First-principles data

Crystal, Space group, Case, Theory, Result, measured
SrSiO3, Pm-3m, -, hybrid DFT (HSE06), ΔEf -2.82 eV/atom, SrSiO3 (C2/c): formation enthalpy -1633.9 kJ/mol (298 K)
RhAgO2, "P63/mmc, #194", -, DFT (LDA), calculated band-gap energy 0.39 eV, "RhAgO2 (R-3m): optical gap 1.7 eV (the onset of absorption, at an unstated temperature, by diffuse reflectance, on a powder in KBr)"
Y3As2S, "Immm, #71", -, DFT (r2SCAN), G 59.5 GPa; Young modulus 145 GPa; Poisson's ratio 0.22; ρ 5.28 g/cm^3; hydrostatic bulk modulus 86.4 GPa; elastic anisotropy index Aᵁ 0.56, -
CuCaO2, "C2/m, #12", -, r2SCAN+U, absolute value of the nuclear quadrupole coupling constant of copper 48.3 MHz; position of the highest-frequency peak in the copper NQR spectrum 24.5 MHz; principal EFG component Vzz at the O site -4.24 ×10²¹ V/m²; EFG asymmetry (O) 0.68; absolute value of the nuclear quadrupole coupling constant of oxygen 2.62 MHz; position of the highest-frequency peak in the oxygen NQR spectrum 0.732 MHz, -
Mn9Mo2Sc, "C2, #5", -, DFT (r2SCAN), volume per atom 14.7 A^3/atom, -
SrCa2Pt7B2, R-3m, -, DFT (r2SCAN), maximum ρλ over the transport axes 40.0 ×10⁻¹⁶ Ω m², -
Bi3Ca5F, "I4/mcm, #140", "Sn incorporated on the Bi sublattice, 4a site (0, 0, 0.25), most favorable growth conditions for the defect", r2SCAN+rVV10 with HSE06 band edges, defect formation energy at the valence band maximum (q = 0) 0.28 eV; defect formation energy at the valence band maximum (q = -1) 0.29 eV, -
GaPd4La2Sb3, "P-4m2, #115", -, DFT (r2SCAN), Poisson's ratio 0.37; ρ 8.61 g/cm^3; hydrostatic bulk modulus 103 GPa, -
Mg3NiGa3Ge2, P-62m, -, DFT (r2SCAN), 3d orbital population per Ni atom (occupied states) 8.9; EF-referenced center of mass of the occupied Ni 3d partial DOS -2.20 eV; 4s orbital population per Ga atom (occupied states) 1.2; EF-referenced center of mass of the occupied Ga 4s partial DOS -6.72 eV; 4p orbital population per Ga atom (occupied states) 2.5; EF-referenced center of mass of the occupied Ga 4p partial DOS -4.05 eV, -
HgPdP2O7, C2/c, -, DFT (r2SCAN), "r.m.s. amplitude of vibration of phosphorus parallel to the a axis at 298 K 0.093 Å; P rms displacement from equilibrium along b, ⟨u_b²⟩^(1/2), at 298 K 0.105 Å; u_rms,∥c(P, 298 K) 0.091 Å; r.m.s. amplitude of vibration of oxygen parallel to the a axis at 298 K 0.111 Å; O rms displacement from equilibrium along b, ⟨u_b²⟩^(1/2), at 298 K 0.150 Å; u_rms,∥c(O, 298 K) 0.131 Å", -
Co3ZrB, "Pm-3m, #221", using the ZrRh3B cell parameters, DFT (LDA), frequency of the lowest Γ-point optical mode (negative values denote imaginary frequencies) 91.11 1/cm, -
Bi4In3Ca, "C2/m, #12", -, r2SCAN+rVV10, G 11.3 GPa; Young modulus 31.3 GPa; Poisson's ratio 0.39; ρ 8.66 g/cm^3; hydrostatic bulk modulus 45.5 GPa; elastic anisotropy index Aᵁ 1.8, -